Simulation summary

[r²SCAN] Na3PaF8 [I4/mmm]: mass per unit volume = 4.72 g/cm3, energy above the lowest-energy combination of other phases = -46 meV per atom, crystal binding energy relative to isolated atoms = 5.00 eV per atom
[r²SCAN] Cs2KTlF6 [Fm-3m]: bulk modulus B = 35 GPa
[PBE] AuNi [C2/m, No. 12], -1% biaxial strain in the (100) plane: total magnetic moment per atom = 0.24 μ_B/atom
[PBE+D3(BJ)] ordered GaTe₀.₅Se₀.₅ [R3m, No. 160], 2D sheet, 3 layers: cleavage energy Ecl = 0.34 J/m^2
[PBEsol] AlNaSi [P4/nmm, No. 129] (remark: doubtful): ρph(300 K) in the ab plane = 63.66 micro-ohm cm, phonon-limited electrical resistivity ρc at 300 K = 1964 micro-ohm cm, EPC constant λ = 0.312, electronic mean free path at T = 300 K = 7.171 nm [expt.: resistivity 1660 μΩ cm (tetragonal anti-PbFCl type, in the basal plane, 300 K, electrical transport), resistivity 19700 μΩ cm (tetragonal anti-PbFCl type, along c, 300 K, electrical transport)]
[HSE06] NaPO3NH3 [P63]: theoretical smallest valence-to-conduction band separation at the same k-point = 7.06 eV
[r²SCAN] Cu₅F₁₄ [P-1, No. 2]: maximum local moment m_max = 1.18 μB, saturation magnetization = 0.50 T
[r²SCAN] AlFe₂O₈Sr₃ [Pmmm, No. 47]: maximum local moment m_max = 3.30 μB, saturation magnetization = 0.00 T, absolute DOS spin polarization at EF = 0.0 %, lowest energy among non-FM spin configurations, referenced to FM = -15 meV per magnetic atom
[PBEsol+DMFT at 600 K with a fixed double counting] ZrV4As2 [P42/mnm], double counting: fixed, kelvin: 600: smaller of the magnetic-ion shares of the valence and conduction band edge states in DMFT, taken as 0 when no gap exists or a wide band sets it = 0.0 %
[BLYP] AuInPd₂Sn [P3m1, No. 156]: formation energy from the elements = -0.33 eV per atom
[SCAN] Cu₃IrTi₄ [P4/mmm, No. 123] (remark: doubtful: it includes the strain energy of another functional's geometry): formation energy from the elements = -0.39 eV per atom
[PBE] B₆Hf₂V [R-3m, No. 166] (remark: doubtful: it includes the strain energy of another functional's geometry): E_mix (ref. HfB₂ and VB₂, both P6/mmm) = 60.29 meV per atom